Simulation summary

Within r2SCAN, Sr2PdScO6 (space group P21/c, #14) (remark: without LO-TO splitting) is found to have a top zone-centre optical mode of 735 cm-1.
SrYAl6 (space group Pmm2) was studied in r2SCAN, where its small-sphere absorption in water over the 400–700 nm range equals 11 μm²/μm³ and its small-sphere absorption in water over the 700–1350 nm range equals 3.7 μm²/μm³.
Cs2Sc2PaS6 (space group C2/m, #12) was studied in r2SCAN+rVV10, where its sulfur 3p occupation number per atom equals 4.8 and its centroid of the occupied S 3p PDOS (E_VBM = 0) equals -3.69 eV.
Within r2SCAN+rVV10, In3GaO6 (space group Ia-3) is found to have a formation energy of -1.93 eV atom⁻¹.
CaAg3 (space group P63/mmc, #194) was studied in r2SCAN, where its ε′(633 nm) equals -15 and its ε″(633 nm) equals 4.0.
Sr3Ga2Sb4 (space group C2/c, #15) was studied in r2SCAN+rVV10, where its Sr a-axis RMS displacement at 298 K equals 0.119 Å, its root mean square displacement (RMSD) of Sr along the crystallographic b axis at 298 K equals 0.110 Å, its root mean square atomic displacement (Sr, ∥ c, 298 K) equals 0.141 Å, its Ga a-axis RMS displacement at 298 K equals 0.113 Å, its root mean square displacement (RMSD) of Ga along the crystallographic b axis at 298 K equals 0.109 Å and its root mean square atomic displacement (Ga, ∥ c, 298 K) equals 0.115 Å.
LaEu2SnN (space group P4/mmm, #123) was studied in r2SCAN+rVV10, where its D(EF) equals 0.62 per eV per atom.
The 119Sn Mössbauer spectrum of AgSnTeS4 (space group Imma) was studied in r2SCAN, where its Sn Mössbauer isomer shift with respect to CaSnO3 or SnO2 equals 2.24 mm/s, its Mössbauer quadrupole splitting of tin equals 0.15 mm/s, its Vzz(Sn) equals -1.63 ×10²¹ V/m² and its η of the EFG at Sn equals 0.91.
Within optB86b-vdW, Sn2S3 (space group C2/m, #12) is found to have a volume of 23.1 Å^3/atom. In experiments on Sn2S3 (Pnma), the volume is 23.34 Å³/atom (diffraction).
V2CuAu (space group P4mm) was studied in r2SCAN, where its V-site μ_spin magnitude (incl. SOC) equals 1.43 μB.
Zr3HgO(111) (space group Pm-3m, #221) was studied in r2SCAN+rVV10, where its surface energy per unit area equals 1.71 J m⁻².
CuMg2Se3 (space group P63/mcm, #193) was studied in r2SCAN, where its ε2 at 3 eV excluding the intraband (Drude) term equals 0.67 and its ε2 at 5 eV excluding the intraband (Drude) term equals 6.8.